DFT-r2SCAN predicts that Zr2NiAsP (P63/mmc, No. 194) has an energy above hull of 0.0 meV/atom, a cohesive energy of 5.76 eV/atom, a states at Fermi level of 0.17 per eV per atom, an unenhanced Sommerfeld coefficient of 2.00 mJ/(mol K²) and a density of 6.89 g/cm³.

DFT-r2SCAN gives HfNb2Al4 (I4/mmm, No. 139) an energy above hull of 52 meV/atom, a cohesive energy of 5.21 eV/atom, a states at Fermi level of 0.23 per eV per atom, an unenhanced Sommerfeld coefficient of 3.85 mJ/(mol K²), a density of 6.45 g/cm³ and a formation energy with spin-orbit coupling of -0.414 eV/atom.

DFT-r2SCAN predicts that CsCl-type EuCd has an energy above hull of 0.0 meV/atom, a cohesive energy of 2.02 eV/atom, a states at Fermi level of 0.72 per eV per atom, an unenhanced Sommerfeld coefficient of 3.38 mJ/(mol K²) and a density of 7.36 g/cm³.

DFT-r2SCAN predicts that La2Pt3Al5 (Cmc21, No. 36) has an energy above hull of 76 meV/atom, a cohesive energy of 5.29 eV/atom, a states at Fermi level of 0.53 per eV per atom, an unenhanced Sommerfeld coefficient of 12.5 mJ/(mol K²), a density of 8.55 g/cm³ and a formation energy with spin-orbit coupling of -1.002 eV/atom.

DFT-r2SCAN gives Sc5Se4S (Immm, No. 71) an energy above hull of 50 meV/atom, a cohesive energy of 5.18 eV/atom, a states at Fermi level of 0.60 per eV per atom, an unenhanced Sommerfeld coefficient of 14.1 mJ/(mol K²) and a density of 4.80 g/cm³.

DFT-r2SCAN gives Cu2AuSi (Pmmm, No. 47) an energy above hull of 98 meV/atom, a cohesive energy of 3.93 eV/atom, a states at Fermi level of 0.30 per eV per atom, an unenhanced Sommerfeld coefficient of 2.88 mJ/(mol K²), a density of 10.85 g/cm³ and a formation energy with spin-orbit coupling of 0.031 eV/atom.

DFT-r2SCAN gives Ta5Nb4 (Fmmm, No. 69) an energy above hull of 3 meV/atom, a cohesive energy of 7.28 eV/atom, a states at Fermi level of 1.26 per eV per atom, an unenhanced Sommerfeld coefficient of 26.82 mJ/(mol K²), a density of 13.07 g/cm³ and a formation energy with spin-orbit coupling of -0.007 eV/atom.

PBEsol+DMFT predicts that Lu3Ru2Al (P4/mmm) (-3.6% biaxial strain in the (001) plane) has an electronic heat capacity coefficient γ of 6.822 mJ/(mol K²).

DFT-r2SCAN gives Mg3(BO3)2 (Pnnm, No. 58) an isochoric heat capacity (50 K) of 8 J/(mol K), an isochoric heat capacity (100 K) of 46 J/(mol K), an isochoric heat capacity (200 K) of 124 J/(mol K), an isochoric heat capacity (298 K) of 170 J/(mol K), an isochoric heat capacity (600 K) of 233 J/(mol K) and an isochoric heat capacity (1000 K) of 257 J/(mol K).

PBEsol+DMFT predicts that RuO2 (110) (P42/mnm, No. 136) (thickness t = 6.3 Å) has an electronic heat capacity coefficient γ of 11.958 mJ/(mol K²).

DFT-r2SCAN gives LaY2S3 (Immm, No. 71) an energy above hull of 21 meV/atom, a cohesive energy of 5.81 eV/atom, a states at Fermi level of 0.49 per eV per atom, an unenhanced Sommerfeld coefficient of 6.96 mJ/(mol K²) and a density of 5.06 g/cm³.

DFT-r2SCAN gives Co2Rh2Ir3 (C2/m, No. 12) an energy above hull of 49 meV/atom, a cohesive energy of 5.93 eV/atom, a states at Fermi level of 1.00 per eV per atom, an unenhanced Sommerfeld coefficient of 16.52 mJ/(mol K²), a density of 16.16 g/cm³ and a formation energy with spin-orbit coupling of 0.016 eV/atom.

r2SCAN, quasi-harmonic to first order, at constant pressure, with the electrons' part, if any predicts that Ti2NbAu2B4 (P-3, No. 147) has a heat capacity at constant pressure at 300 K by r2SCAN of 169.2 J/(mol K).

In experiments on FeGe (cubic B20, P213), the heat capacity is 51.7 J/(mol K) (single crystal, 298 K, heat-pulse calorimetry). DFT-r2SCAN gives hexagonal FeGe (P6/mmm) an isochoric heat capacity (50 K) of 10.6 J/(mol K), an isochoric heat capacity (100 K) of 28.4 J/(mol K), an isochoric heat capacity (200 K) of 42.4 J/(mol K), an isochoric heat capacity (298 K) of 46.2 J/(mol K), an isochoric heat capacity (600 K) of 49.0 J/(mol K) and an isochoric heat capacity (1000 K) of 49.6 J/(mol K).

DFT-r2SCAN predicts that CoPt5Sb (P4/mmm, No. 123) has an energy above hull of 4 meV/atom, a cohesive energy of 5.31 eV/atom, a states at Fermi level of 0.46 per eV per atom, an unenhanced Sommerfeld coefficient of 7.56 mJ/(mol K²), a density of 16.53 g/cm³ and a formation energy with spin-orbit coupling of -0.184 eV/atom.

DFT-r2SCAN predicts that NZP-type SrTi4(PO4)6 has an isochoric heat capacity (50 K) of 77 J/(mol K), an isochoric heat capacity (100 K) of 217 J/(mol K), an isochoric heat capacity (200 K) of 430 J/(mol K), an isochoric heat capacity (298 K) of 564 J/(mol K), an isochoric heat capacity (600 K) of 752 J/(mol K) and an isochoric heat capacity (1000 K) of 822 J/(mol K).

a learned potential, harmonic, on a structure that the potential relaxed and DFT didn't predicts that Hf2ZrGeO8 (I-42m) has a ratio of the lowest phonon gap's upper edge to its lower (1 if there is no gap) by a learned potential of 1.02, a zero-point energy by a learned potential of 74.4 meV per atom and a vibrational entropy at 298 K by a learned potential of 210 J/(mol K).

r2SCAN+rVV10 gives CaLa5P6 (C2/m, No. 12) an energy above hull of 66 meV/atom, a cohesive energy of 5.38 eV/atom, a states at Fermi level of 0.62 per eV per atom, an unenhanced Sommerfeld coefficient of 17.4 mJ/(mol K²) and a density of 4.66 g/cm³.

DFT-r2SCAN predicts that Ba2Au7Ga2 (C2/m, No. 12) has an energy above hull of 85 meV/atom, a cohesive energy of 3.57 eV/atom, a states at Fermi level of 0.31 per eV per atom, an unenhanced Sommerfeld coefficient of 7.9 mJ/(mol K²), a density of 10.99 g/cm³ and a formation energy with spin-orbit coupling of -0.501 eV/atom.

r2SCAN+rVV10 predicts that CsSmZnTe3 (Cmcm, No. 63) has an isochoric heat capacity (50 K) of 85.8 J/(mol K), an isochoric heat capacity (100 K) of 126.0 J/(mol K), an isochoric heat capacity (200 K) of 142.8 J/(mol K), an isochoric heat capacity (298 K) of 146.4 J/(mol K), an isochoric heat capacity (600 K) of 148.8 J/(mol K) and an isochoric heat capacity (1000 K) of 149.4 J/(mol K).

r2SCAN+rVV10 gives Ba2GaBi4 (I4/mmm, No. 139) an energy above hull of 152 meV/atom, a cohesive energy of 3.09 eV/atom, a states at Fermi level of 0.43 per eV per atom, an unenhanced Sommerfeld coefficient of 7.07 mJ/(mol K²), a density of 7.91 g/cm³ and a formation energy with spin-orbit coupling of -0.588 eV/atom.

DFT-r2SCAN gives FePd2Zn (P4/mmm, No. 123) an energy above hull of 26 meV/atom, a cohesive energy of 3.92 eV/atom, a states at Fermi level of 0.45 per eV per atom, an unenhanced Sommerfeld coefficient of 4.24 mJ/(mol K²) and a density of 10.02 g/cm³.

DFT-r2SCAN predicts that NiCu5Au6 (Immm, No. 71) has an energy above hull of 23 meV/atom, a cohesive energy of 3.75 eV/atom, a states at Fermi level of 0.33 per eV per atom, an unenhanced Sommerfeld coefficient of 9.5 mJ/(mol K²), a density of 14.96 g/cm³ and a formation energy with spin-orbit coupling of -0.041 eV/atom.

r2SCAN+rVV10 predicts that Rb2Cu2MnTe4 (C2/m, No. 12) has an energy above hull of 46 meV/atom, a cohesive energy of 3.22 eV/atom, a states at Fermi level of 0.32 per eV per atom, an unenhanced Sommerfeld coefficient of 6.75 mJ/(mol K²), a density of 5.37 g/cm³ and a formation energy with spin-orbit coupling of -0.620 eV/atom.

r2SCAN+U gives Mg30ZnFeO32 (P4/mmm, No. 123) a vibrational entropy (50 K) of 13 J/(mol K), a vibrational entropy (100 K) of 96 J/(mol K), a vibrational entropy (200 K) of 480 J/(mol K), a vibrational entropy (298 K) of 890 J/(mol K), a vibrational entropy (600 K) of 1837 J/(mol K) and a vibrational entropy (1000 K) of 2611 J/(mol K).

PBEsol+DMFT gives NiAgIn4 (P4/mmm, No. 123) an electronic heat capacity coefficient γ of 5.364 mJ/(mol K²).

PBEsol+DMFT predicts that CoCu2 (P-3m1) (-3% biaxial strain in the (0001) plane) has an electronic heat capacity coefficient γ of 20.475 mJ/(mol K²).

DFT-r2SCAN gives Sc4Ir3Pd (P4/mmm, No. 123) an energy above hull of 6 meV/atom, a cohesive energy of 6.27 eV/atom, a states at Fermi level of 0.42 per eV per atom, an unenhanced Sommerfeld coefficient of 7.84 mJ/(mol K²), a density of 10.63 g/cm³ and a formation energy with spin-orbit coupling of -1.059 eV/atom.

PBEsol+DMFT gives trüstedtite (Ni3Se4) an electronic heat capacity coefficient γ of 15.106 mJ/(mol K²).

PBEsol+DMFT gives Rh2NiAl (110) (Fm-3m, No. 225) (thickness t = 6.2 Å) an electronic heat capacity coefficient γ of 30.592 mJ/(mol K²).

DFT-r2SCAN predicts that GdPtSn (Pnma, No. 62) has an energy above hull of 14 meV/atom, a cohesive energy of 5.44 eV/atom, a states at Fermi level of 0.43 per eV per atom, an unenhanced Sommerfeld coefficient of 3.06 mJ/(mol K²), a density of 11.73 g/cm³ and a formation energy with spin-orbit coupling of -1.110 eV/atom.

PBEsol+DMFT gives Pr2CuO4 (100) (I4/mmm, No. 139) (thickness t = 5.9 Å) an electronic heat capacity coefficient γ of 10.997 mJ/(mol K²).